Q: What does HSE06 give for MgHgSn2P4 [I-4]?
A: The calculated energy gap is 1.4 eV.

Q: What does HSE06 give for C8H12Cl6N6O2Sn [P-1]?
A: The calculated E_g (direct) is 4.06 eV, the calculated E_g (with SOC) is 3.95 eV and the calculated smallest direct gap including spin–orbit coupling (SOC) is 4.06 eV.

Q: What does r2SCAN+rVV10 give for Ta3SiBi2 [C2]?
A: The E_f is -0.2 eV atom⁻¹.

Q: What does r2SCAN+rVV10 give for zircon-type TaBO4 (100) covered by hexagonal YCuO2 (11-20)?
A: The work of separation W_sep is 1.46 J/m², the shortest nearest-neighbour distance across the interface is 1.94 Å and the interface dipole potential step ΔV is -1.45 eV.

Q: What does r2SCAN+rVV10 give for rhombohedral CaGa2As2 (11-20) covered by cubic CoAl (110) (remark: this method failed a lab check: work of separation)?
A: The work of separation W_sep is 2.01 J/m².

Task: estimate the r2SCAN with spin–orbit coupling result for electrons as charge carriers in cesium closo-dodecaborate [No. 202].
Answer: absolute Seebeck coefficient S(T = 300 K) at doping level N = 1e+18 cm⁻³ -419 uV/K, absolute Seebeck coefficient S(T = 300 K) at doping level N = 1e+19 cm⁻³ -227 uV/K and absolute Seebeck coefficient S(T = 300 K) at doping level N = 1e+20 cm⁻³ -76 uV/K

Q: What does r2SCAN with HSE06 band edges give for interstitial oxygen in TmRbO2 [No. 166] (in the growth that favours it most)?
A: The formation energy at the VBM for charge state +2 is 1.62 eV, the formation energy at the VBM for charge state +1 is 1.32 eV, the formation energy at the VBM for charge state 0 is 2.27 eV, the formation energy at the VBM for charge state -1 is 5.50 eV and the formation energy at the VBM for charge state -2 is 8.75 eV.

Task: estimate the HSE06 result for Tm3U2O10 [C2/m] (remark: 4f levels left out).
Answer: calculated E_g (direct) 1.76 eV

Q: What does HSE06 give for NiInTiSe3 [P21/m]?
A: The calculated E_g (direct) is 0.19 eV.

Task: estimate the r²SCAN result for Ba6Ca6MgC13O39 [No. 146].
Answer: energy above the ground-state hull 2 meV/atom, cohesion energy 6.06 eV atom⁻¹ and D_calc 3.71 g/cm^3
When Ba6Ca6MgC13O39 (benstonite, R-3) is measured, the density is 3.695 g/cm³ (calculated from X-ray cell).

Q: What does r²SCAN give for Zr4As3P [No. 166]?
A: The unscreened Drude plasma energy is 4.40 eV, the minimum Drude plasma frequency over polarization directions is 2.98 eV, the lowest plasmon frequency is 18.53 eV, the solar absorptance of an opaque sample is 44 %, the visible light transmission (VLT) through a 10 nm film is 36 % and the spectral extent of optical hyperbolicity is 0.00 eV.

Task: estimate the r²SCAN result for Cs2SeI4 [No. 139] (+2.4% biaxial strain in the (001) plane, other dimensions held).
Answer: softest optical mode frequency at q = 0 (negative if unstable) 17.88 cm^-1, mean electronic dielectric constant ε_∞ 3.366 and mean long-wavelength refractive index 1.835

Q: What does r²SCAN give for Al3Cr2Ta4C3 [No. 15]?
A: The minimum Cr–C interatomic distance is 2.08 Å, the minimum Ta–C interatomic distance is 2.12 Å and the minimum Cr–Al interatomic distance is 2.73 Å.

Task: estimate the r²SCAN result for RuFeYB2 [No. 119].
Answer: average QTAIM charge of Y 1.78 e, average QTAIM charge of Fe 0.31 e, average QTAIM charge of Ru -0.52 e and average QTAIM charge of B -0.78 e

Q: What does Boltzmann equation in PET-MAD, on a structure that the potential relaxed and DFT didn't, with Zn's mass set to 200.6 give for zinc gallium telluride [No. 82] (temperature: 300, mass of: Zn, mass: 200.6)?
A: The wave-like tunneling fraction of κ_L at 300 K from the Boltzmann transport equation with a machine learning potential and one element's atomic mass altered is 0.75 %, the four-phonon scattering fraction for heat-carrying phonons at 300 K (BTE, MLIP, one element's mass changed) is 7.9 %, the mean free path Λ_50 at which the normalized cumulative κ_lat reaches 0.5 (BTE with an ML potential, one element's mass modified, T = 300 K) is 107.7 nm, the κ_L along a at 300 K (MLIP + BTE, one element's mass changed) is 4.42 W/mK, the lattice thermal conductivity along the b axis at 300 K from the Boltzmann transport equation using a machine-learning potential with the atomic mass of one element changed is 4.42 W/mK and the c-axis lattice thermal conductivity κ_l at T = 300 K from Boltzmann transport with a machine-learning force field (MLFF) and a modified mass for one atomic species is 4.20 W/mK.

Task: estimate the HSE06 result for GaIn3As4 [No. 139] (at 0.5 GPa).
Answer: calculated energy gap 0.0 eV
Experiment gives GaIn3As4 (alloy, F-43m) at ambient pressure a band gap of 0.57 eV (13 K, photoluminescence).

Task: estimate the r2SCAN+D4 result for Sr2Ba2AsSbBr2 [No. 10] (remark: doubtful: it includes the strain energy of another functional's geometry).
Answer: E_f -1.8 eV atom⁻¹

Q: What does HSE06 give for the (10-10) face of columbium [No. 194] (14.1 Å film)?
A: The electron work function is 3.8 eV.
Experiment gives Nb (bcc, Im-3m) a work function of 4.3 eV (polycrystal, mean of published values).

Q: What does r²SCAN give for the (100) face of L21 GaTiFe2?
A: The γ_surf is 1.9 J/m².

Task: estimate the r2SCAN+rVV10 result for hexagonal CdSe (10-10) covered by trigonal HfS2 (0001).
Answer: work of separation W_sep 0.213 J/m², shortest nearest-neighbour distance across the interface 3.11 Å and interface dipole potential step ΔV -0.122 eV

Q: What does r²SCAN give for SnLa31O32Se8S16 [No. 8]?
A: The decomposition energy (negative if stable) is 19 meV/atom and the cohesion energy is 6.29 eV atom⁻¹.

Q: What does r2SCAN+rVV10 give for Sb53Se47 glass (remark: a learned potential made the glass; this method failed its lab check; its conductivities tend to be low)?
A: The 600 K thermal conductivity by the Allen-Feldman (AF) method is 0.179 W/mK.

Task: estimate the HSE06 result for Y7LaO12 [No. 15].
Answer: calculated E_g (direct) 5.64 eV, calculated E_g (with SOC) 5.58 eV, D_calc 5.20 g/cm^3 and decomposition energy (negative if stable) 13 meV/atom

Task: estimate the r²SCAN result for CoPtSi4 [R-3m].
Answer: K_0 179 GPa

Q: What does SevenNet-0 (machine-learned potential) give for K2Ag2ThS4 [C2/m] (+1.6% uniaxial strain along [100])?
A: The softest optical mode frequency at q = 0 (negative if unstable) is 48.55 cm^-1.

Task: estimate the r2SCAN+rVV10 result for tetragonal Cu2ZnSiTe4 (001) covered by tetragonal Ni3P (110).
Answer: shortest nearest-neighbour distance across the interface 2.33 Å and interface dipole potential step ΔV 0.71 eV

Task: estimate the r²SCAN result for ScBa2AsO6 [No. 225] (at 300 K).
Answer: frequency at 50% cumulative lattice thermal conductivity for 100 nm grains 96 cm^-1 and frequency at 90% cumulative lattice thermal conductivity for 100 nm grains 279 cm^-1

Task: estimate the r²SCAN result for the (321) face of Sr4LiB3N6 [No. 229] (remark: may be polar).
Answer: γ_surf 1.1 J/m²

Task: estimate the r2SCAN+rVV10 result for BiSbTe3 [No. 160].
Answer: E_exf per unit area 19.4 meV/Å^2, energy of exfoliation 63 meV/atom and electrostatic potential step across the monolayer 0.07 eV

Task: estimate the r²SCAN result for the (111) surface of Cs13LiMgGe16 [P21/c].
Answer: γ_surf 0.2 J/m²

Task: estimate the r²SCAN result for GaSc4C2Sb [No. 187].
Answer: principal EFG component V_zz at the Ga site -19.9 ×10²¹ V/m², EFG asymmetry (Ga) 0.00, unsigned quadrupole coupling constant (QCC) of Ga 82.4 MHz, highest pure quadrupole resonance frequency of gallium 41.2 MHz, principal EFG component V_zz at the C site 0.46 ×10²¹ V/m² and EFG asymmetry (C) 0.00

Q: What does r²SCAN give for AgCuGa2O4 [P-6m2] (remark: without LO-TO splitting)?
A: The highest phonon wavenumber at q = 0 (without LO–TO splitting) is 741 cm^-1.